First-principles data

crystal, space group, system, theory, remark, ΔEf [eV/atom], measured
C16H4F6N2S2, #2, -, r²SCAN+D3(BJ), -, -0.38, -
Hf2MoSe2Te4, #156, -, OFR2, doubtful: it includes the strain energy of another functional's geometry, -0.61, -
lutetium thiophosphate, #2, -, r²SCAN+rVV10, -, -1.17, -
TlLaS2, #166, -, r²SCANh, -, -1.79, -
Ti2Si2O7, #12, -, r²SCANh, -, -3.13, -
AgNiScF6, #163, -, r²SCAN+U, -, -2.88, -
Y3RhPt2In2Ge, #38, -, DFT (r2SCAN), -, -1.08, -
Mg3WRh4, #123, -, DFT (r2SCAN), -, -0.38, -
Ta4MoS8, #194, -, DFT (r2SCAN), -, -1.20, -
thorium diarsenide, #62, -, DFT (r2SCAN), -, -1.22, -
AgCdSbS4, #82, -, DFT-PBEsol, -, -0.21, -
ScZrC, #14, -, DFT (r2SCAN), -, -0.64, -
sodalite-type tetracalcium trialuminate, -, -, DFT (r2SCAN), -, -3.28, -
RhPt2AlGa, #65, 1/1 superlattice, DFT (r2SCAN), -, -0.78, -
Sr2RhZn, #160, -, r²SCAN+rVV10, -, -0.34, -
Cu3Cr4Ti2Se12, C2/c, -, DFT (r2SCAN), -, -0.86, -
Nb3Mo4, #160, -, DFT-PBEsol, -, -0.10, -
CsLiMg2Cl6, #15, -, r²SCAN+rVV10, -, -2.14, -
AlTiPN4, R3, -, hybrid DFT (HSE06), -, -1.11, -
BaPd3Al2, #191, -, DFT (r2SCAN), -, -0.80, -
YAg, Pm-3m, -, DFT (r2SCAN), -, -0.33, formation enthalpy -53.6 kJ/mol
Tl3HoSc2Se6, #12, -, r²SCAN+rVV10, -, -1.50, -
La7Pd3, #186, -, DFT (r2SCAN), -, -0.53, -
CoAu3Sn4, P-3m1, -, DFT (LDA), -, -0.20, -